Computed values

formula  symmetry  case  method  remark  result  lab value
EuCuSb  P63/mmc, hexagonal  Sb(i)^{×}, 24-atom cell  WC  doubtful: the average over energy may be far from the value at the Fermi level itself, and can even change the other way  DOS near E_F (about ±0.4 eV) 2.104 states/eV per atom; near-E_F spin polarization 90.39 %  -
La4Au9Al13  P-6m2  -  r2SCAN  -  unscreened plasma frequency 3.62 eV; rms band velocity at the Fermi level 5.22 ×10⁵ m/s; ρ_0λ product 20.9 ×10⁻¹⁶ Ω m²; smallest intraband plasma frequency 2.65 eV; maximum plasma frequency 5.03 eV; best-axis ρλ 10.9 ×10⁻¹⁶ Ω m²  -
TlICl4  Fddd, orthorhombic  -  r2SCAN+rVV10  -  electric field gradient V_zz at Tl -4.60 ×10²¹ V/m²; asymmetry parameter η of the Tl EFG tensor 0.17; electric field gradient V_zz at I -185 ×10²¹ V/m²; asymmetry parameter η of the I EFG tensor 0.01; absolute value of eQV_zz/h at the iodine nucleus 3075 MHz; highest ν_NQR(I) 923 MHz  -
Al5SbTe2  I-42m, tetragonal  -  r2SCAN+rVV10  -  volume 29.4 Å³ per atom  -
La2Mn12GaGe11  Cm, monoclinic  -  r2SCAN  -  number of 4s electrons per gallium atom in filled states 1.3; DOS-weighted average of E − E_F over occupied Ga 4s states -6.10 eV; number of 4p electrons per gallium atom in filled states 2.3; DOS-weighted average of E − E_F over occupied Ga 4p states -3.04 eV; number of 4s electrons per germanium atom in filled states 1.5; DOS-weighted average of E − E_F over occupied Ge 4s states -8.89 eV  -
AgAlCr4Se8  F-43m  at 300 K  r2SCAN  -  cubic-to-harmonic force ratio in percent at classical thermal displacements 17; percent 4-phonon contribution to τ⁻¹ of heat-carrying phonons 7; tunnelling contribution as a percentage of thermal conductivity 3  -
Nb3W3Mo2  Immm, orthorhombic  -  r2SCAN  metallic, and in good metals electrons carry most of the heat  ratio of bulk to shear moduli (K/G) 2.52; compressional wave velocity 5.49 km/s; transverse sound velocity 2.80 km/s; mean acoustic wave velocity 3.13 km/s; Debye characteristic temperature 367 K; κ_min 0.95 W/mK  -
Ca6SnO8  Fm-3m, cubic  Ca(Sn)  r2SCAN with HSE06 band edges  further charges may be stable  unpaired-electron count n_unp at a net charge of -1 1; unpaired-electron count n_unp at a net charge of -2 0.00  -
KAg2NpBr8  P-1, triclinic  -  r2SCAN+U  -  DOS-weighted average of E − E_F over occupied Np 5f states -1.72 eV; number of 4p electrons per bromine atom in filled states 5.4; DOS-weighted average of E − E_F over occupied Br 4p states -2.16 eV  -
LuV0.25Mn0.75O3  Pnma, orthorhombic  chemically disordered alloy  r2SCAN+U  -  mean nearest-neighbour V–O distance 2.01 Å; mean nearest-neighbour Mn–O distance 2.02 Å  -
Na2ZrGeSe4  P2/m, monoclinic  -  r2SCAN shifted to the HSE06 gap  -  theoretical absorption onset relative to the band gap 0.84 eV; absorption threshold for vertical transitions at α = 10 μm⁻¹ 1.92 eV; ideal PCE at 0.5 μm absorber thickness (direct transitions only) 11.6 %  -
Sc2CoAs  P21/m, monoclinic  -  r2SCAN  -  absolute value of eQV_zz/h at the arsenic nucleus 31.8 MHz; highest ν_NQR(As) 16.7 MHz  -
HfAl5  Cmmm, orthorhombic  -  PET-MAD-S 1.6 (machine-learned potential)  -  lowest optical phonon frequency at Γ (imaginary shown as negative) 143.9 1/cm  -
CsLuCdTe3  Cmcm  (010) surface, ending in half a plane of Cs over 2 Te  r2SCAN+rVV10  -  direction-averaged surface stress (tensile positive) 0.0 N/m  -
Tb6NiBr10  P-1, triclinic  -  r2SCAN+rVV10  -  electric field gradient V_zz at Ni -1.23 ×10²¹ V/m²; asymmetry parameter η of the Ni EFG tensor 0.50; absolute value of eQV_zz/h at the nickel nucleus 4.82 MHz; highest ν_NQR(Ni) 2.51 MHz  -
HfSiO4  I41/amd, tetragonal  La(Hf)–F(O)  HSE06  -  pairing energy (F(O)^{•} + La(Hf)^{×} ⇌ (F(O)–La(Hf))^{•}, energy released on pairing) 0.40 eV; pairing energy (F(O)^{•} + La(Hf)′ ⇌ (F(O)–La(Hf))^{×}, energy released on pairing) 0.66 eV  -
Ti2AgAl3  R-3m, rhombohedral  -  TM  -  DOS near E_F (about ±0.2 eV) 0.793 states/eV per atom; near-E_F spin polarization -18.10 %; highest spin magnetic moment among all atomic sites 0.391 μB  -
NaScW2O8  I-4, tetragonal  -  HSE06  -  lowest optical phonon frequency at Γ (imaginary shown as negative) 84.21 1/cm  -
PtCoO2(01-12) (R-3m)/zirconia(110) (Fm-3m), fit 3  -  -  r2SCAN+rVV10  -  shortest nearest-neighbour distance across the interface 1.84 Å; interface dipole Δ 1.12 eV  -
La2Rh4InGa3  P-4m2, tetragonal  -  r2SCAN  -  (ρλ)_max (worst transport axis) 32.7 ×10⁻¹⁶ Ω m²  -
GeAs  I4mm, tetragonal  -  r2SCAN  -  lowest optical phonon frequency at Γ (imaginary shown as negative) 154.7 1/cm; ab-plane electron-phonon resistivity at 300 K 6.263 uOhm cm; phonon-limited electrical resistivity ρ_c at 300 K 59.98 uOhm cm; electron-phonon coupling constant λ 0.453; mean free path of electrons at 300 K 13.59 nm  -
BaGa2Te2S2  Cccm  -  r2SCAN+rVV10  -  electric field gradient V_zz at Ba -5.51 ×10²¹ V/m²; asymmetry parameter η of the Ba EFG tensor 0.80; absolute value of eQV_zz/h at the barium nucleus 31.5 MHz; highest ν_NQR(Ba) 17.4 MHz; electric field gradient V_zz at Ga -2.51 ×10²¹ V/m²; asymmetry parameter η of the Ga EFG tensor 0.73  -
Mg6RhBi2  Immm, orthorhombic  -  r2SCAN+rVV10  -  reflectance dip wavelength 690 nm; minimum reflectance of the dip 34 %  -
NiS  Fm-3m  -  BLYP  -  ΔE_f -0.16 eV per atom  NiS (phase not stated): formation enthalpy = -20.4 kcal/mol (298 K)
AgCuCr2O4  P-6m2, hexagonal  -  r2SCAN+U  -  theoretical E_g (direct) 1.75 eV  -
InO(OH)  Pmn21, orthorhombic  -  HSE06  -  theoretical bandgap 3.53 eV  optical gap = 3.7 eV (at an unstated temperature, by diffuse reflectance, on a powder)
Sr2LuRuO6 double perovskite  -  transition: Néel  r2SCAN fit to orders  -  paramagnetic Curie temperature θ_p by total-energy mapping of magnetic orders -241 K  Curie-Weiss temperature = -353 K
AlBO3  P21/c, monoclinic  -  r2SCAN  -  D_calc 3.69 g/cm3; energy relative to competing phases 42 meV/atom; cohesive energy 6.58 eV per atom  -
CaZr2Rh3  P4/mmm, tetragonal  -  r2SCAN  -  density of states at the Fermi level 0.52 per eV per atom  -
K2BaSnI6  R3, rhombohedral  at 4 GPa  SCAN0  -  theoretical bandgap 4.27 eV  -
MnFe3Al2  Cmmm  -  r2SCAN  -  net spin moment 1.71 μ_B/atom  -
Cu2AsF  P21, monoclinic  -  r2SCAN+rVV10  -  volume 16.3 Å³ per atom  -